Calculated properties

We ran r²SCAN+rVV10 on ZnHfBaAs3 (P2_1/m) and found that its energy above hull is 65 meV/atom, its cohesive energy is 4.23 eV/atom, its states at Fermi level is 0.38 per eV per atom, its unenhanced Sommerfeld coefficient is 5.40 mJ/(mol K²), its density is 6.76 g/cm³ and its formation energy with spin-orbit coupling is -0.938 eV/atom. When PtMoHf2 (Fm-3m) is calculated with PBEsol+DMFT, the electronic heat capacity coefficient γ is 3.676 mJ/(mol K²). We ran r2SCAN on Nb5Pd4As4 (I4/m) and found that its energy above hull is 77 meV/atom, its cohesive energy is 5.19 eV/atom, its states at Fermi level is 0.41 per eV per atom, its unenhanced Sommerfeld coefficient is 12.6 mJ/(mol K²) and its density is 9.39 g/cm³. When NbTi8NiBa10O30 (I4/mmm) is calculated with r²SCAN+U, the energy above hull is 15 meV/atom, the states at Fermi level is 0.11 per eV per atom, the unenhanced Sommerfeld coefficient is 13.0 mJ/(mol K²) and the density is 6.12 g/cm³. We ran r2SCAN on InNb8 (I4/mmm) and found that its energy above hull is 27 meV/atom, its cohesive energy is 5.99 eV/atom, its states at Fermi level is 0.98 per eV per atom, its unenhanced Sommerfeld coefficient is 20.88 mJ/(mol K²) and its density is 8.58 g/cm³. We ran r2SCAN on IrV2C (P6_3/mmc) and found that its energy above hull is 10 meV/atom, its cohesive energy is 6.64 eV/atom, its states at Fermi level is 0.62 per eV per atom, its unenhanced Sommerfeld coefficient is 5.84 mJ/(mol K²), its density is 11.16 g/cm³ and its formation energy with spin-orbit coupling is -0.623 eV/atom. When GaAuCu (Ama2) is calculated with r2SCAN, the energy above hull is 52 meV/atom, the cohesive energy is 3.49 eV/atom, the states at Fermi level is 0.27 per eV per atom, the unenhanced Sommerfeld coefficient is 1.92 mJ/(mol K²), the density is 12.36 g/cm³ and the formation energy with spin-orbit coupling is -0.113 eV/atom. When TiV2Si2 (P4/mbm) is calculated with r2SCAN, the energy above hull is 76 meV/atom, the cohesive energy is 5.32 eV/atom, the states at Fermi level is 0.35 per eV per atom, the unenhanced Sommerfeld coefficient is 4.10 mJ/(mol K²) and the density is 5.05 g/cm³. When ZnRuW (P4/nmm) is calculated with r2SCAN, the energy above hull is 66 meV/atom, the cohesive energy is 5.32 eV/atom, the states at Fermi level is 0.27 per eV per atom, the unenhanced Sommerfeld coefficient is 1.89 mJ/(mol K²), the density is 13.46 g/cm³ and the formation energy with spin-orbit coupling is -0.071 eV/atom. We ran PBEsol+DMFT on NbGe7C8 (P3m1) and found that its electronic heat capacity coefficient γ is 8.98 mJ/(mol K²). When SnCuPt2 (I4/mmm) is calculated with r2SCAN, the energy above hull is 43 meV/atom, the cohesive energy is 4.99 eV/atom, the states at Fermi level is 0.25 per eV per atom, the unenhanced Sommerfeld coefficient is 2.40 mJ/(mol K²), the density is 15.33 g/cm³ and the formation energy with spin-orbit coupling is -0.325 eV/atom. We ran PBEsol+DMFT on NiY2As2 (P6_3/mmc) and found that its electronic heat capacity coefficient γ is 3.780 mJ/(mol K²). We ran r2SCAN on Mg4ZrZn5 (P4/mmm) and found that its energy above hull is 68 meV/atom, its cohesive energy is 2.12 eV/atom, its states at Fermi level is 0.31 per eV per atom, its unenhanced Sommerfeld coefficient is 7.3 mJ/(mol K²) and its density is 4.90 g/cm³. When GaCu2CoSc4 (R-3m) (+1.2% biaxial strain parallel to (10-10)) is calculated with PBEsol+DMFT, the electronic heat capacity coefficient γ is 11.224 mJ/(mol K²). We ran r²SCAN+rVV10 on Bi2Pd4Ba3 (C2/m) and found that its energy above hull is 50 meV/atom, its cohesive energy is 4.02 eV/atom, its states at Fermi level is 0.21 per eV per atom, its unenhanced Sommerfeld coefficient is 4.50 mJ/(mol K²), its density is 8.36 g/cm³ and its formation energy with spin-orbit coupling is -0.708 eV/atom. When Ni2In3 (P-3m1) (+1.6% uniaxial strain along [11-20]) is calculated with PBEsol+DMFT, the electronic heat capacity coefficient γ is 5.225 mJ/(mol K²). When Zr2Co (I4/mcm) is calculated with r2SCAN, the isochoric heat capacity (50 K) is 23.4 J/(mol K), the isochoric heat capacity (100 K) is 52.2 J/(mol K), the isochoric heat capacity (200 K) is 68.1 J/(mol K), the isochoric heat capacity (298 K) is 71.7 J/(mol K), the isochoric heat capacity (600 K) is 74.1 J/(mol K) and the isochoric heat capacity (1000 K) is 74.4 J/(mol K). In the lab, LuBO3 (R-3c) shows a linear thermal expansion coefficient of -0.33 10⁻⁶/K (in the basal plane, 293 K, high-temperature powder XRD). We ran PET-OMAD-S (machine-learned potential) on calcite LuBO3 (R-3c) and found that its mean linear thermal expansion coefficient at 300 K is 11.27 10⁻⁶/K, its mean Grüneisen parameter at 300 K is 1.449, its heat capacity at constant pressure at 300 K is 88.50 J/(mol K) and its entropy at 298.15 K is 109.90 J/(mol K). We ran r2SCAN on BaAs (P-6m2) and found that its entropy at 298.15 K is 90.06 J/(mol K). When VP4 (C2/c) (+1% biaxial strain in the (100) plane) is calculated with PBEsol+DMFT, the electronic heat capacity coefficient γ is 9.765 mJ/(mol K²). When AlPd5Y (P4/mmm) is calculated with r2SCAN, the energy above hull is 75 meV/atom, the cohesive energy is 4.81 eV/atom, the states at Fermi level is 0.28 per eV per atom, the unenhanced Sommerfeld coefficient is 4.55 mJ/(mol K²) and the density is 9.17 g/cm³. We ran r2SCAN on HgAg2Cs3F9 (P-3m1) and found that its energy above hull is 14 meV/atom, its cohesive energy is 3.19 eV/atom, its states at Fermi level is 0.08 per eV per atom, its unenhanced Sommerfeld coefficient is 2.9 mJ/(mol K²), its density is 6.08 g/cm³ and its formation energy with spin-orbit coupling is -2.110 eV/atom. We ran r2SCAN on Os2NdSi2 (I4/mmm) (remark: 4f levels left out) and found that its energy above hull is 0.0 meV/atom, its states at Fermi level is 0.47 per eV per atom, its unenhanced Sommerfeld coefficient is 5.55 mJ/(mol K²), its density is 11.09 g/cm³ and its formation energy with spin-orbit coupling is -0.760 eV/atom. When Cu3Ni5 (Cmmm) is calculated with r2SCAN, the energy above hull is 63 meV/atom, the cohesive energy is 4.31 eV/atom, the states at Fermi level is 0.77 per eV per atom, the unenhanced Sommerfeld coefficient is 14.48 mJ/(mol K²) and the density is 9.30 g/cm³.